marcasite-type chromium diantimonide by HSE06 hybrid DFT => Debye characteristic temperature 284 K; vs measured: Debye temperature = 281 K (orthorhombic marcasite, single crystal, calorimetric, heat capacity)
YAuGe [P63mc] by HSE06+D3 => Debye characteristic temperature 315 K; vs measured: Debye temperature = 289 K (calorimetric, T^3 term of the low-temperature specific heat)